DFT results

Compound; Symmetry; System; experimental value; Functional; Remark; Result
Cs2AgPbF6; Fm-3m; -; -; r²SCAN; -; "rms vibrational amplitude of cesium along a single axis at T = 298 K 0.149 Å; rms vibrational amplitude of silver along a single axis at T = 298 K 0.106 Å; rms vibrational amplitude of lead along a single axis at T = 298 K 0.109 Å; rms vibrational amplitude of fluorine along a single axis at T = 298 K 0.174 Å"
RhPtZnIn; F-43m, No. 216; -; -; r²SCAN; -; enthalpy of formation -0.51 eV/atom
Y2O2Se; P-3m1, No. 164; -; -; r²SCAN+rVV10; -; incompressibility 121 GPa
La2O2Se; P-3m1, No. 164; O_{i} defect, in the growth that favours it most; -; r²SCAN with HSE06 band edges; further charges may be stable; "formation energy in the 0 charge state with the Fermi level at the valence band maximum 1.71 eV; formation energy in the -2 charge state with the Fermi level at the valence band maximum 3.17 eV"
Ce3ZnAlS7; P63; at 300 K; -; r²SCAN; -; "κL along a 1.4 W/(m K); b-direction phonon thermal conductivity kph 1.4 W/(m K); lattice part of the thermal conductivity along c 2.0 W/(m K)"
NiPt2; Immm, No. 71; -; -; r²SCAN; -; "unscreened free-carrier plasma energy ħω_p 6.58 eV; smallest principal value of unscreened ħω_p 6.12 eV; localized surface plasmon resonance quality factor −ε1/ε2 at 633 nm 0.70; αs (opaque sample) 26 %; fraction of daylight transmitted by a 10-nm-thick film 19 %; spectral width of the indefinite-permittivity range 0.00 eV"
Ca2NiCuAs2; P-6m2, No. 187; -; -; r²SCAN; metallic, and in good metals electrons carry most of the heat; "Pugh's ductility index (B/G) 1.76; longitudinal acoustic velocity 5.19 km/s; transverse acoustic velocity 2.96 km/s; vm 3.28 km/s; θ_Debye 363 K; minimum lattice thermal conductivity κ_min 0.85 W/(m K)"
GaNb3O9; Pmc21, No. 26; (210)-oriented surface, terminated by 2 O over O; -; r²SCAN; -; "position of filled surface states above the valence band edge 0.47 eV; azimuthally averaged tensile surface stress 1.6 N/m"
columbite-type MgV2O6; Pbcn, No. 60; -; -; r²SCAN; -; "electron effective mass along the c axis 3.7 m0; electron effective mass along the b axis 5.5 m0; effective electron mass in the a direction 13 m0"
ScRh4ZnGa2; P4/mmm; -; -; r²SCAN; -; "C_abs/V of a small sphere in water (400–700 nm) 13 μm²/μm³; C_abs/V of a small sphere in water (700–1350 nm) 5.2 μm²/μm³"
YScN2; P4/mmm, No. 123; (100)-oriented surface, terminated by a half layer of YN over ScN, from the bulk band edges; -; HSE; -; surface electron affinity (EA) 2.18 eV
Rb2LiNbSe4; Fddd, No. 70; -; -; r²SCAN+rVV10; -; "rubidium electric field gradient (Vzz) 3.14 ×10²¹ V/m²; electric field gradient asymmetry η at the rubidium nucleus 0.78; magnitude of the Rb quadrupole coupling constant 10.1 MHz; highest ν_NQR(Rb) 5.55 MHz; lithium electric field gradient (Vzz) -0.044 ×10²¹ V/m²; electric field gradient asymmetry η at the lithium nucleus 0.54"
Ta5Cr4; I4/mmm, No. 139; -3% biaxial strain in the (110) plane, other dimensions held; -; LAK; -; density of electronic states g(E) within roughly 0.2 eV on either side of the Fermi level 0.726 states/eV per atom
C8H9NO5S; P-1, No. 2; -; volume = 10.06 Å³/atom (130 K, diffraction); r²SCAN+rVV10; -; cell volume per atom 9.4 Å3/atom
BaZnAs2O5; P3221, No. 154; -; -; r²SCAN; -; enthalpy of formation -1.91 eV/atom
AlNbO4; Pnc2, No. 30; -; -; GGA-PBEsol; -; computed direct gap Eg,dir 3.349 eV
MnCuSb2; Amm2, No. 38; -; -; r²SCAN; -; "minimum manganese–copper bond distance d_min 2.65 Å; minimum copper–antimony bond distance d_min 2.73 Å"
Fe3Co4Ir; P4/mmm; -; -; r²SCAN; -; "C_abs/V of a small sphere in water (400–700 nm) 13 μm²/μm³; C_abs/V of a small sphere in water (700–1350 nm) 5.1 μm²/μm³"
Sc2GeTe4; C2/m; -; -; r²SCAN+rVV10; -; "elastic modulus c44 24.7 GPa; elastic modulus c55 23.7 GPa; elastic modulus c66 27.0 GPa; elastic modulus c15 -5.7 GPa; elastic modulus c25 -0.3 GPa; elastic modulus c35 2.0 GPa"
WNi12Ge3; P4/mmm, No. 123; -; -; r²SCAN; -; DOS(EF) (with SOC) 0.56 per eV per atom
Co2PaOsO8; Cmmm; -; -; r²SCAN+U; -; "number of 5d electrons per osmium atom in filled states 4.9; occupied Os 5d band center relative to the valence band maximum -5.89 eV; number of 2p electrons per oxygen atom in filled states 4.8; occupied O 2p band center relative to the valence band maximum -3.81 eV"
C6H16Cl4MnN2; P21/m, No. 11; -; -; r²SCAN+rVV10; -; average manganese spin moment with its induced spin polarisation included 5 Bohr magnetons
chalcopyrite CdGeP2; I-42d, No. 122; Al_{Ge} defect; -; r²SCAN with HSE06 band edges; -; "(0/−) CTL above the VBM 0.02 eV; (0/−) CTL below the CBM 1.65 eV"
La6AuGa; I4/mmm, No. 139; -; -; r²SCAN; -; "spectral width of the indefinite-permittivity range 0.00 eV; mean imaginary part of the interband dielectric function from 800 to 2500 nm 58"